First-principles data

With r2SCAN meta-GGA, we obtain for CaP2N4 (Cc) (at 600 K) a frequency at 50% cumulative lattice thermal conductivity for 100 nm grains of 137 cm⁻¹ and a frequency at 90% cumulative lattice thermal conductivity for 100 nm grains of 695 cm⁻¹.

Calculations on ScFePt$_{6}$ (P4/mmm) with r2SCAN meta-GGA yield an imaginary dielectric function ε$_{2}$ (interband only) at 3 eV of 20 and an imaginary dielectric function ε$_{2}$ (interband only) at 5 eV of 8.8.

With r²SCAN+rVV10 shifted to the HSE06 gap, we obtain for Rb$_{4}$AsH (C2/c) a refractive index n (λ → ∞) of 2.46, an optical dielectric constant of 6.07, a refractive index at 589 nm of 2.13, a long-wavelength Δn of 0.151, a Δn at 589 nm of 0.567 and a direct optical absorption onset E$_{onset}$ at 1 μm⁻¹ of 1.02 eV.

Calculations on K2PdBr2Cl2 (Pmm2) with HSE06 hybrid DFT yield a theoretical minimum vertical gap between the valence and conduction bands of 2.70 eV and a theoretical E$_{g}$ (with SOC) of 2.58 eV.

With a hybrid's calculation of manganese's light (HSE06 ΔSCF on r²SCAN+U's structure, scaled to measurement), we obtain for α-CaAlF$_{5}$ (C2/c) an emission energy E$_{em}$ of Mn²⁺ of 2.438 eV.

Calculations on ScAlN2 (Pmc21) with DD-r²SCANH yield a lowest direct band-to-band transition energy minus band gap in DD-r2SCANH of 0.02 eV.

Calculations on MoO$_{2}$Cl$_{2}$·H$_{2}$O (Pmn2$_{1}$) with r²SCAN+rVV10 yield a theoretical energy gap of 2.64 eV.

With N12, we obtain for Ga$_{4}$Al$_{2}$N$_{4}$SbP (Cm) an electronic density of states near the Fermi level (within about 0.4 eV) of 0.156 states/eV per atom.

With r²SCAN+U and HSE06, we obtain for BaMnSi$_{3}$O$_{9}$ (P$\bar{6}$c2) a piezoelectric stress coefficient e$_{33}$ maximized over crystal orientation of 0.04 C/m², a maximum d$_{33}$ over all directions of 0.3 pC/N, a largest shear component of the piezoelectric strain tensor of 0.6 pC/N, a hydrostatic piezoelectric strain coefficient (magnitude) of 0.0 pC/N, a max. longitudinal piezo voltage constant g of 3.9 mV m/N and a maximum k_t² of 0.0 %.

Calculations on Sr$_{3}$NbFe$_{2}$S$_{9}$ (P$\bar{3}$m1) with r2SCAN meta-GGA yield an enthalpy of formation of -1.23 eV atom⁻¹.

With r2SCAN meta-GGA, we obtain for Y$_{3}$RuIn$_{3}$Ge$_{2}$ (P$\bar{6}$2m) (remark: metallic, and in good metals electrons carry most of the heat) a Pugh's ratio B/G of 1.59, a compressional wave velocity of 4.76 km/s, a transverse sound velocity of 2.78 km/s, a v$_{m}$ of 3.09 km/s, a Debye temperature θ$_{D}$ of 327 K and a theoretical minimum κ$_{L}$ of 0.73 W m-1 K-1.

Calculations on ordered TiAuAl$_{0.5}$Ga$_{1.5}$ (Fmmm) with PET-MAD-S 1.6 (machine-learned potential) yield a mean atomic volume of 15.8 Å³ per atom.

With r²SCAN + SOC, we obtain for SrCuAs (P63/mmc) (remark: The undoped crystal's own electrons and holes change the coefficient by 10 μV/K or more up to 10¹⁹ per cm³ at 300 K, up to 10¹⁹ at 600 K and up to 10²⁰ at 900 K, and the second set's often at heavier doping and lower temperature too. Those values hang on the gap, and on giving electrons and holes the same relaxation time. r2SCAN usually makes a gap too narrow. HSE06 gives these bands a gap of 0.49 eV) an undoped thermopower at 300 K with ∇T along a of 60 uV/K, an undoped thermopower at 600 K with ∇T along a of 64 uV/K, an undoped thermopower at 900 K with ∇T along a of 62 uV/K and a S$_{c}$ (undoped, 300 K) of 52 uV/K.

Calculations on SrPt$_{2}$Al (R$\bar{3}$m) with r2SCAN meta-GGA (remark: metallic, and in good metals electrons carry most of the heat) yield a Pugh's ratio B/G of 2.17, a compressional wave velocity of 4.20 km/s, a transverse sound velocity of 2.24 km/s, a v$_{m}$ of 2.50 km/s, a Debye temperature θ$_{D}$ of 279 K and a theoretical minimum κ$_{L}$ of 0.68 W m-1 K-1.

With r2SCAN meta-GGA, we obtain for ZnZr6Sn (P-6m2) an enthalpy of formation of -0.26 eV atom⁻¹.

Calculations on CuNpO$_{2}$(TeO$_{3}$)$_{2}$ (P$\bar{1}$) with r²SCAN+rVV10 yield an electron effective mass of 4.70 m_0.

With r2SCAN meta-GGA, we obtain for A15 Ta$_{3}$Sn a wavelength at the reflectance minimum of 400 nm and a reflectivity at the dip wavelength of 47 %.

Calculations on PdAg$_{3}$ (P6$_{3}$/mmc) with vdW-DF3-opt2 yield an electronic density of states near the Fermi level (within about 0.2 eV) of 0.283 states/eV per atom and an energy per atom referenced to the Pm$\bar{3}$m structure of 6.18 meV/atom.

Calculations on NaSrP (P$\bar{6}$2m) with r²SCAN + SOC yield an undoped Seebeck coefficient at 900 K of -599 uV/K.

With r²SCAN+rVV10 with HSE06 band edges, we obtain for triclinic In$_{4}$Sn$_{3}$O$_{12}$ (01$\bar{1}$) contacted by tetragonal TaP (101) (remark: this method failed a lab check: a barrier's change between two metals on one substrate) a Schottky barrier to the conduction band of -0.73 eV and a Schottky barrier to the valence band of 3.51 eV.

With r2SCAN meta-GGA, we obtain for NiPd$_{2}$Pt$_{9}$ (P4/mmm) an average atomic basin volume of nickel from Bader analysis of 9.8 Å^3, an average atomic basin volume of palladium from Bader analysis of 13.5 Å^3 and an average atomic basin volume of platinum from Bader analysis of 15.8 Å^3.

With HSE06 hybrid DFT, we obtain for Ca3Ti2O7 (Imm2) a theoretical minimum vertical gap between the valence and conduction bands of 4.22 eV and a theoretical E$_{g}$ (with SOC) of 3.73 eV. When Ca3Ti2O7 (Cmc21) is measured, the band gap is 3.94 eV (single crystal, 300 K, optical absorption).

With r²SCAN+rVV10, we obtain for RuIrTaSe$_{6}$ (Pmn2$_{1}$) a mean atomic volume of 21.4 Å³ per atom.

Calculations on La$_{3}$Ni$_{2}$Si$_{2}$N$_{3}$ (I4/mmm) with r2SCAN meta-GGA yield an incompressibility of 145 GPa.

Calculations on AgAuO2 (P21/c) with AFQMC on cohesion (against r²SCAN) yield an AFQMC correction to E$_{coh}$ of -0.13 eV atom⁻¹.

With HSE06 hybrid DFT, we obtain for Sb on Sn's site in 1T-SnSe2 (P-3m1) a transition level ε(+1/0) measured from the VBM of 0.82 eV, a donor ionization energy (+1/0) of 0.48 eV, an acceptor ionization energy (0/-1) of 1.09 eV and a transition level ε(0/-1) measured down from the CBM of 0.21 eV.

Calculations on K$_{4}$NaCe$_{3}$Se$_{8}$ (R$\bar{3}$m) with r²SCAN+rVV10 yield a magnetic moment per atom of 0.06 μB per atom.

With r²SCAN+rVV10, we obtain for AgAuGa2Se4 (I-4) an effective mass of holes in the a–b plane of 0.72 m_0 and a hole effective mass along c of 0.21 m_0.

Calculations on L12 MnPt$_{3}$ (Pm$\bar{3}$m) with r2SCAN meta-GGA yield a shear modulus μ of 94 GPa and a Young modulus of 247 GPa.

With r2SCAN meta-GGA, we obtain for Ba$_{2}$SrCu$_{3}$F$_{14}$ (C2/c) an energy above the convex hull of 0.0 meV/atom, an E$_{coh}$ of 4.41 eV atom⁻¹ and a volumetric mass density of 5.01 g/cc.

With r²SCAN+rVV10, we obtain for C6H10N8O5 (P-1) an energy above the convex hull of 115 meV/atom, an E$_{coh}$ of 4.70 eV atom⁻¹ and a volumetric mass density of 1.84 g/cc.

Calculations on UPb (I4$_{1}$/amd) with r2SCAN meta-GGA yield a V$_{zz}$ at the Pb nucleus of 47.0 ×10²¹ V/m² and a (V$_{xx}$ − V$_{yy}$)/V$_{zz}$ at the Pb site of 0.04.